crystal & symmetry & case & functional & remark & result & observed \\
\hline
Ca2PbSnTe4 & P4/mmm, #123 & - & r2SCAN+rVV10 shifted to the HSE06 gap & - & calculated onset above band gap 0.16 eV; onset of direct absorption at 10 per μm 1.31 eV; direct absorption at 589 nm 70 per μm; efficiency of an ideal solar cell 0.5 μm thick by direct absorption 22.5 % & - \\
WSSe & R3m & +0.5% biaxial strain in the (0001) plane & HSE06+D3(BJ) & - & calculated smallest direct gap 2.330 eV; energy relative to the unstrained cell 0.775 meV/atom; mean in-plane stress, positive in tension 1.532 GPa & WSSe (alloy, P63/mmc): optical gap = 1.77 eV (1 layer, micro-photoluminescence peak) \\
CsMgBiBr6 & P312, #149 & - & SOGGA & - & bulk modulus 13 GPa & - \\
MgIrRhAl & F-43m, #216 & - & r2SCAN meta-GGA & - & lowest optical phonon at the zone centre (negative if imaginary) 181.0 cm⁻¹; electron-phonon coupling constant λ 0.107; electrons' mean free path at 300 K 46.39 nm & - \\
Mg5Si & P-62m, #189 & - & revTPSS & - & formation energy 0.0 eV/atom & - \\
gamma-FeO2H & Cmcm, #63 & - & r2SCAN+U+rVV10 & - & volume 9 Å³/atom & volume = 9.26 Å³/atom (diffraction) \\
CaLaZnIn & F-43m, #216 & - & HSE06 hybrid DFT & - & formation energy -0.5 eV/atom & - \\
Cs7O & P-6m2 & - & r2SCAN meta-GGA & - & unscreened plasma energy of free electrons 1.64 eV; lowest plasmon 2.20 eV; width of clear window above plasmon 10.02 eV; plasmonic quality −ε1/ε2 at 633 nm 0.67; sunlight absorbed by an opaque piece 51 %; daylight through a 10 nm film 93 % & - \\
NbMoAg2Al4 & P-4m2, #115 & - & r2SCAN+SOC & - & volume 16 Å³/atom & - \\
Zn3S2Se & P3m1 & N substituting for S (site 1 of 2), 25% N & WC & doubtful: the moment doesn't fit the electron count, so bands are partly filled on this k-mesh & net spin moment of the cell 0.654 μB; largest spin moment on one atom 0.220 μB & - \\
Ti4AlC2Sb & P-6m2, #187 & - & r2SCAN meta-GGA & - & plasma frequency 3.93 eV; rms Fermi velocity 4.94 ×10⁵ m/s; resistivity times mean free path 16.1 ×10⁻¹⁶ Ω m²; lowest plasma frequency 1.82 eV; highest plasma frequency 4.64 eV; resistivity times mean free path along best axis 11.7 ×10⁻¹⁶ Ω m² & - \\
Cd2P2O7 & P-1, #2 & - & r2SCAN meta-GGA & - & elastic constant (C45) -9.3 GPa; elastic constant (C46) -0.5 GPa; elastic constant (C56) 1.1 GPa & - \\
F-43m LiZnN(110) on F-43m AlAs(110) & - & - & r2SCAN+rVV10 & - & work of separation 1.21 J/m²; shortest distance across 1.84 Å; interface dipole -1.48 eV & - \\
PuIr3B2 & P6/mmm & - & MGGAC & - & net magnetic moment 0.9 μB/atom & - \\
KPdF6 & R-3m, #166 & - & r2SCAN meta-GGA & - & states at the Fermi level per eV per atom of its element (Pd 4d) 1.35; states at the Fermi level per eV per atom of its element (F 2p) 0.40 & - \\
La3Ni2PtSn3 & P-62m & - & r2SCAN meta-GGA & - & resistivity times mean free path along worst axis 84.3 ×10⁻¹⁶ Ω m² & - \\
Mg3HgZnSe5 & R3m, #160 & - & DFT (PBEsol) & - & mean electron effective mass 0.10 m_e & - \\
TlAgSn2Cl6 & P1, #1 & - & r2SCAN+rVV10 & - & electron density of states mass 1.4 m_e; effective density of conduction states at 300 K 4.3e+19 per cm³; distance to the next conduction band 0.36 eV; hole mass 1.7 m_e; hole density of states mass 1.9 m_e; effective density of valence states at 300 K 6.5e+19 per cm³ & - \\
titanite-type NaFe(AsO4)F & - & - & r2SCAN+U & - & net magnetic moment 0.0 μB/atom & - \\
MoB2O6 & Pmn21 & - & r2SCAN+U & - & bulk modulus 29 GPa & - \\
Sc3VN4 & P63/mmc & - & r2SCAN meta-GGA & - & formation energy -1.9 eV/atom & - \\
Ca2Cu4GaSi3 & P-4m2 & - & r2SCAN meta-GGA & - & interband ε2 (0.5 eV) 50; interband ε2 (0.75 eV) 31; interband ε2 (1 eV) 17; interband ε2 (1.25 eV) 17; interband ε2 (1.5 eV) 14; interband ε2 (2 eV) 12 & - \\
Mn2SeBr2 & R-3m, #166 & - & HSE06 hybrid DFT & - & calculated band gap 3.3 eV & - \\
zinc-blende GaN & F-43m & temperature: 300, bands: hse06, carriers: holes, doping: 19 & r2SCAN's bands fitted to HSE06's (with spin-orbit coupling) & - & band gap of the bands used, in HSE06 with spin-orbit coupling 3.00 eV & - \\
AmOF & R-3m, #166 & - & r2SCAN meta-GGA & - & largest spin moment within a sphere 5.41 μB & - \\
CdSnP2 chalcopyrite & - & substitutional chlorine impurity at the phosphorus site (ClP), 1/16 substitution & DFT (PBEsol) & - & calculated widest gap near the Fermi level 0.439 eV; calculated gap between filled and empty levels 0.439 eV & undoped CdSnP2 (I-42d): band gap = 1.23 eV (77 K, direct, A transition, photoluminescence) \\
La3In5O12 & Ia-3d, #230 & - & r2SCAN meta-GGA & - & formation energy -2.5 eV/atom & - \\
Fr2GaAlSe4 & C2, #5 & - & r2SCAN+rVV10 & - & energy above hull 2 meV/atom; density 5.17 g/cm³; formation energy with spin-orbit coupling -1.243 eV/atom & - \\
La2Mg4PdAg & Amm2, #38 & - & r2SCAN meta-GGA & - & calculated band gap 0.0 eV & - \\
Cu2ZnSnTe2Se2 & Fmm2, #42 & T/K = 300 & r2SCAN+rVV10 & - & frequency below which heat is carried (50%) 33 cm-1; frequency below which heat is carried (90%) 71 cm-1 & - \\
AcBi2O4At & P4/mmm, #123 & - & r2SCAN meta-GGA & - & electrons per atom (filled shells, Ac 5f) 0.4; band centre from the valence band top (filled shells, Ac 5f) -2.73 eV; electrons per atom (filled shells, O 2p) 4.8; band centre from the valence band top (filled shells, O 2p) -2.72 eV; electrons per atom (filled shells, At 6p) 5.4; band centre from the valence band top (filled shells, At 6p) -1.47 eV & - \\
Rb2AgAu3I8 & C2/c & - & r2SCAN+rVV10 & - & energy above hull 0.0 meV/atom; cohesive energy 2.59 eV/atom; density 6.18 g/cm³; formation energy with spin-orbit coupling -0.576 eV/atom & - \\